GaTeCl [Pnnm, orthorhombic], chlorine on the tellurium site, defect formation energy minimized over growth conditions
functional: r2SCAN+rVV10 with HSE06 band edges
formation energy with Fermi level at valence band top (charge +1): -0.10 eV
formation energy with Fermi level at valence band top (charge 0): 1.65 eV
formation energy with Fermi level at valence band top (charge -1): 3.15 eV
formation energy with Fermi level at valence band top (charge -2): 6.24 eV
formation energy with Fermi level at valence band top (charge -3): 9.53 eV

NaMnInCl4 [P21/m, monoclinic]
functional: HSE06
sizes of the largest moments within atomic spheres (Mn): 4.31 μB

Ag2TaSbO6 [Imma], (013) surface
functional: r2SCAN
remark: may be polar
surface energy: 1.1 J/m2

Hg2Cu3S5 [R3m, rhombohedral]
functional: r2SCAN
density of states within about 0.2 eV of the Fermi level: 0.643 states/eV per atom

Co3ZnC [Pm-3m], (111) surface, ending in C over Co3Zn
functional: r2SCAN
work function: 5.4 eV

La8P3S5 [R-3m, rhombohedral]
functional: r2SCAN+rVV10
remark: metallic, and in good metals electrons carry most of the heat
bulk over shear modulus: 1.77
longitudinal sound speed: 5.19 km/s
transverse sound speed: 2.94 km/s
mean sound speed: 3.27 km/s
Debye temperature: 328 K
minimum lattice thermal conductivity: 0.70 W/(m K)

ZrS3 [P21/m, monoclinic], bromine substituting for sulfur, Wyck. 2e, frac. coords 0.74 0.25 0.45, defect's lowest-energy growth limit
functional: r2SCAN+rVV10 with HSE06 band edges
remark: further charges may be stable
formation energy with Fermi level at valence band top (charge +1): -0.07 eV
formation energy with Fermi level at valence band top (charge 0): 1.80 eV

Dy3Os [Pnma, orthorhombic]
functional: r2SCAN
shear modulus: 31.2 GPa
Young's modulus: 81.4 GPa
Poisson ratio: 0.30
density: 10.7 g/cm³
hydrostatic bulk modulus: 68.6 GPa
universal anisotropy index: 0.26

Zn3Al2SeS5 [R3, rhombohedral]
functional: r2SCAN
largest Pockels coefficient: 1.33 pm/V
largest n3r: 15.2 pm/V
largest n3r over the permittivity along the field: 1.88 pm/V

Zr5AlSb3 [P63/mcm, hexagonal]
functional: r2SCAN
remark: metallic, and in good metals electrons carry most of the heat
bulk over shear modulus: 1.65
longitudinal sound speed: 5.37 km/s
transverse sound speed: 3.11 km/s
mean sound speed: 3.45 km/s
Debye temperature: 371 K
minimum lattice thermal conductivity: 0.84 W/(m K)

C10H11NO2 [P-1]
functional: HSE06
calculated band gap: 3.5 eV

NdAsS [Pnma, orthorhombic]
functional: r2SCAN
field gradient Vzz (As): -30.9 ×10²¹ V/m²
field gradient's asymmetry (As): 0.23
quadrupole coupling size (As): 233 MHz
highest NQR line (As): 117 MHz
field gradient Vzz (S): -2.44 ×10²¹ V/m²
field gradient's asymmetry (S): 0.25

NaCaLuH6 [P-6, hexagonal]
functional: r2SCAN
electron mass (in the ab plane): 1.9 m_e
electron mass (along c): 0.57 m_e

CsCl-type ScCu
functional: PBEsol
density of states within about 0.4 eV of the Fermi level: 0.832 states/eV per atom
shear modulus (Hill average): 45.55 GPa
Young's modulus (Hill average): 118.3 GPa
elastic constant C11: 145.8 GPa
elastic constant C12: 73.98 GPa
elastic constant C44: 53.40 GPa

Li2FeAuO4 [P2/m]
functional: r2SCAN+U
energy of formation: -1.4 eV/atom

Ti2Co3Zn [R-3m]
functional: r2SCAN
bulk modulus: 201 GPa

SrHfGe2O7 [C2, monoclinic]
functional: r2SCAN
mean phonon frequency (Sr): 142 cm-1
mean phonon frequency (Hf): 161 cm-1
mean phonon frequency (Ge): 306 cm-1
mean phonon frequency (O): 459 cm-1

RbZn(HSeO3)2Br [P2/c, monoclinic], 300 K
functional: r2SCAN
lattice thermal conductivity within one 100 nm grain (a): 1.2 W/(m K)
lattice thermal conductivity within one 100 nm grain (c): 1.3 W/(m K)

cobaltite (CoAsS)
functional: r2SCAN
volume: 14 Å³/atom
expt.: volume 14.51 Å³/atom (diffraction)

Tl2HgGeTe4 [I-42m, tetragonal]
functional: HSE06 with spin–orbit coupling
undoped Seebeck coefficient (a, 300 K): -198 μV/K
undoped Seebeck coefficient (a, 600 K): -132 μV/K
undoped Seebeck coefficient (a, 900 K): -120 μV/K
undoped Seebeck coefficient (c, 300 K): -618 μV/K
undoped Seebeck coefficient (c, 600 K): -373 μV/K
undoped Seebeck coefficient (c, 900 K): -282 μV/K

RbPa(PO4)2 [P-3, trigonal]
functional: r2SCAN shifted to the HSE06 gap
refractive index at long wavelengths: 1.64
electronic permittivity: 2.69
refractive index at 589 nm: 1.66
birefringence at long wavelengths: 0.026
birefringence at 589 nm: 0.027
Abbe number: 37

CoMn3Mo2N6 [R3m]
functional: r2SCAN
net moment: 0.0 μB/atom

Sc4HfRh5 [P4/mmm, tetragonal]
functional: r2SCAN
reflectance (450 nm): 30 %
reflectance (550 nm): 40 %
reflectance (633 nm): 54 %
reflectance (650 nm): 55 %

Zn2Cr3O8 [P63mc, hexagonal]
functional: r2SCAN+U
bulk over shear modulus: 2.63
longitudinal sound speed: 7.05 km/s
transverse sound speed: 3.54 km/s
mean sound speed: 3.97 km/s
Debye temperature: 541 K
minimum lattice thermal conductivity: 1.7 W/(m K)

alpha-NdB3O6, zirconium substituting for neodymium
functional: r2SCAN with HSE06 band edges
unpaired electrons outside 4f shells (charge +1): 0.00
unpaired electrons outside 4f shells (charge 0): 1
unpaired electrons outside 4f shells (charge -1): 0.00
unpaired electrons outside 4f shells (charge -2): 1
unpaired electrons outside 4f shells (charge -3): 0.00

stetindite (CeSiO4), phosphorus substituting for silicon
functional: r2SCAN with HSE06 band edges
remark: further charges may be stable; Its formation energy is below zero at every Fermi level, so either the crystal takes up this defect in bulk, or a competing phase that would limit it isn't listed
zero phonon line (hole capture at charge 0): 2.42 eV
relaxation energy (hole capture at charge 0): 0.26 eV
emission peak if radiative (hole capture at charge 0): 2.16 eV
emission width at 300 K (hole capture at charge 0): 0.27 eV

Sc2AgIn3 [Pmm2, orthorhombic]
functional: r2SCAN
plasma frequency: 3.83 eV
rms Fermi velocity: 4.69 ×10⁵ m/s
resistivity times mean free path: 16.8 ×10⁻¹⁶ Ω m²
lowest plasma frequency: 3.39 eV
highest plasma frequency: 4.42 eV
resistivity times mean free path along best axis: 13.2 ×10⁻¹⁶ Ω m²

Mg3TeSe2 [Cc, monoclinic], interstitial tellurium
functional: r2SCAN+rVV10 with HSE06 band edges
transition level above valence band (+2/0): 1.02 eV
transition level below conduction band (+2/0): 2.23 eV
transition level above valence band (0/-2): 2.89 eV
transition level below conduction band (0/-2): 0.36 eV

ordered CdTe0.2S0.8 [I-4m2, tetragonal], sulfur on the cadmium site, reduced coordinates (0, 0, 0.19), position 4e
functional: r2SCAN+rVV10 with HSE06 band edges
emission width at 300 K (hole capture at charge -2): 0.27 eV

NiTeSe5 [P-1]
functional: r2SCAN+rVV10
density: 5.73 g/cm³
energy above competing phases: 115 meV/atom
cohesive energy: 3.03 eV/atom
states at Fermi level: 0.13 per eV per atom

Pd8In2S [P4/mmm, tetragonal]
functional: r2SCAN
plasma energy (a): 3.2 eV
plasma energy (c): 2.7 eV

Ti5Sb [C2/m], double counting: fixed, bands: r2scan, kelvin: 600
functional: r2SCAN+DMFT at 600 K with a fixed double counting, paramagnetic
paramagnet's gap by DMFT: 0.0 eV
mass enhancement by DMFT: 1.36
electronic heat capacity coefficient γ by DMFT, per formula unit: 32.8 mJ/(mol K²)
lasting local moment by DMFT: 0.43 μB
instantaneous local moment by DMFT: 1.69 μB